Simulation summary

## Zr5MnSb3 in P-62m
r²SCAN results
ρ_calc: 7.64 g/cm³
energy relative to competing phases: 56 meV/atom
cohesion energy: 5.02 eV atom⁻¹
density of states at the Fermi level: 0.56 per eV per atom

## GaS in R3m, 2D sheet, layer number N = 1
PET-MAD-S 1.6+D3(BJ) (machine-learned potential) results
energy of cleavage: 0.30 J/m²

## FeCo2Ir5 in I4/mmm
r²SCAN results
formation enthalpy: -0.01 eV atom⁻¹

## NaMgN in P4/nmm
optB86b-vdW results
total magnetic moment per atom: 0.00 μB/atom

## CsCu3NiTe3 in Pmm2
r2SCAN+rVV10 results
formation enthalpy: -0.29 eV atom⁻¹

## TaNi3 in I4/mmm
r²SCAN results
formation enthalpy: -0.30 eV atom⁻¹

## ordered Ga0.5Al0.5N in Pmc21
GGA-PBEsol results
unit cell dimension a: 3.148 angstrom
b-axis length: 5.441 angstrom
cell length c: 5.097 angstrom
ρ_calc: 4.745 g/cm³
avg. NN distance rNN: 1.905 angstrom

## FeAsO4 in P-421m
r2SCAN+U results
volume: 9.8 Å³/atom
experiment: FeAsO4 (P21/c): volume = 12.36 Å³/atom (diffraction)

## NbOCl3 in P-421m
r²SCAN results
total magnetic moment per atom: 0.00 μB/atom

## PoSe2 in Pnnm
r2SCAN+rVV10 results
ρ_calc: 6.79 g/cm³
cohesion energy: 2.58 eV atom⁻¹

## MnF4 in I-42d
r2SCAN+U results
Debye sound velocity: 1.33 km/s
maximum sound velocity over all directions: 2.59 km/s
speed of the slowest acoustic mode in its slowest direction: 1.14 km/s
longitudinal acoustic impedance of the polycrystalline aggregate: 3.5 MRayl
Cahill minimum thermal conductivity κ_min at 300 K: 0.30 W/m-K

## HfNiP8 in P-31c
a learned potential, on a structure that the potential relaxed and DFT didn't results
equilibrium volume V0 from ML force field relaxation only (no DFT relaxation): 15.86 Å³/atom
MLIP formation energy (MLIP-relaxed structure, no DFT relaxation): -0.429 eV atom⁻¹
machine-learned force field energy above the hull of competing phases (MLFF-optimised geometry, not optimised by DFT): 20 meV/atom

## Sc2TcOs in Fm-3m
r²SCAN results
volume: 16.6 Å³/atom

## Pt2Al3 in P-3m1
GGA-PBEsol results
resistivity ρ at 300 K: 6.1 μΩ cm

## Sc3Co5Sb3 in Imm2
GGA-PBE results
calculated VBM–CBM gap: 0.00 eV

## SrGaGeH in P3m1
GGA-PBEsol results
incompressibility: 52 GPa